Computed values

löllingite (FeAs$_{2}$)
functional: r2SCAN meta-GGA
V/N: 15.0 Å³ per atom
experiment: volume = 15.24 Å³/atom (diffraction)

LiVF$_{3}$ (P2$_{1}$/c, no. 14)
functional: r2SCAN+rVV10
V/N: 10.2 Å³ per atom

PbThF$_{6}$ (P-6m2, no. 187)
functional: r2SCAN+rVV10
V/N: 14.0 Å³ per atom

EuSe2 (I4/mcm)
functional: r2SCAN meta-GGA
V/N: 26.1 Å³ per atom

YGa$_{2}$ (P6/mmm, no. 191)
functional: DFT-LDA
V/N: 19.5 Å³ per atom
experiment: volume = 21.05 Å³/atom (diffraction)

LuTlSe$_{2}$ (R-3m, no. 166)
functional: SevenNet-0 (machine-learned potential)
V/N: 28.5 Å³ per atom

Sr3ZrBi5 (P63/mcm)
functional: r2SCAN+rVV10
V/N: 31.7 Å³ per atom

LiCaSi$_{2}$ (Pnma, no. 62)
functional: DFT (PBE)
V/N: 20.1 Å³ per atom
experiment: volume = 20.26 Å³/atom (diffraction)

Rh3Pt2Ge3 (Pbam)
functional: r2SCAN meta-GGA
V/N: 14.9 Å³ per atom

LiNiAsO$_{4}$ (Cmcm, no. 63)
functional: r2SCAN+U
V/N: 10.3 Å³ per atom

rock-salt BaS (Fm-3m), at 1.5 GPa
functional: DFT-LDA
V/N: 30.2 Å³ per atom
experiment: BaS (Fm-3m) at ambient pressure: volume = 32.58 Å³/atom (diffraction)

PdBr$_{4}$ (P2/c, no. 13)
functional: rev-vdW-DF2
V/N: 26.7 Å³ per atom

KLi$_{2}$PS$_{4}$ (I-42m, no. 121)
functional: r2SCAN meta-GGA
V/N: 21.4 Å³ per atom

double perovskite Ba$_{2}$MgWO$_{6}$, at 5 GPa
functional: DFT (PBEsol)
V/N: 12.8 Å³ per atom
experiment: Ba2MgWO6 (Fm-3m) at ambient pressure: volume = 13.35 Å³/atom (diffraction)

CaB$_{2}$S$_{4}$ (I-4, no. 82)
functional: r2SCAN meta-GGA
V/N: 17.8 Å³ per atom

SiO$_{2}$ (P6$_{3}$/mmc, no. 194)
functional: r2SCAN meta-GGA
V/N: 21.0 Å³ per atom
experiment: SiO2 (P3221): volume = 12.56 Å³/atom (diffraction)

Sc$_{3}$Mg (P6$_{3}$/mmc, no. 194)
functional: r2SCAN meta-GGA
V/N: 24.3 Å³ per atom

BaSr$_{2}$Hg$_{3}$ (P-3m1, no. 164)
functional: PET-OMAD-S (machine-learned potential)
V/N: 31.5 Å³ per atom

BaAlGeH (P3m1), -0.8% uniaxial strain along [0001]
functional: DFT (PBEsol)
V/N: 20.6 Å³ per atom
experiment: unstrained BaAlGeH (P3m1): volume = 21.32 Å³/atom (300 K, diffraction)

NbWAl6 (Cmmm)
functional: r2SCAN meta-GGA
V/N: 15.3 Å³ per atom

Ba$_{2}$CaLaSb$_{2}$ (Immm, no. 71)
functional: r2SCAN+rVV10
V/N: 37.9 Å³ per atom

Li$_{2}$PtH$_{2}$ (Immm, no. 71)
functional: r2SCAN meta-GGA
V/N: 9.9 Å³ per atom

Cs$_{2}$WS$_{4}$ (Pmn2$_{1}$, no. 31)
functional: r2SCAN+rVV10
V/N: 33.8 Å³ per atom
experiment: Cs2WS4 (Pnma): volume = 33.20 Å³/atom (170 K, diffraction)

Rh4SiP (P4/mmm)
functional: r2SCAN meta-GGA
V/N: 14.1 Å³ per atom

LiIn$_{2}$Ge (Fm-3m, no. 225)
functional: DFT (PBE)
V/N: 22.8 Å³ per atom

Tb$_{2}$MnSbO$_{7}$ (Imma, no. 74)
functional: r2SCAN+U+rVV10
V/N: 12.2 Å³ per atom

Ni$_{2}$BeSi (Imma, no. 74)
functional: r2SCAN meta-GGA
V/N: 9.8 Å³ per atom

SrNiZnSi (Cmcm, no. 63)
functional: r2SCAN meta-GGA
V/N: 19.3 Å³ per atom

inverse perovskite Ba3PbO (Pm-3m)
functional: LAK
V/N: 34.7 Å³ per atom
experiment: volume = 32.54 Å³/atom (diffraction)

γ′-GaSe (R-3m)
functional: optB88-vdW
V/N: 25.6 Å³ per atom
experiment: GaSe (P63/mmc): volume = 24.24 Å³/atom (diffraction)

perovskite KVF$_{3}$
functional: DFT (PBEsol)
remark: not the ground state
V/N: 13.9 Å³ per atom
experiment: volume = 14.10 Å³/atom (diffraction)

GaTeI (Pna21)
functional: rev-vdW-DF2
V/N: 36.2 Å³ per atom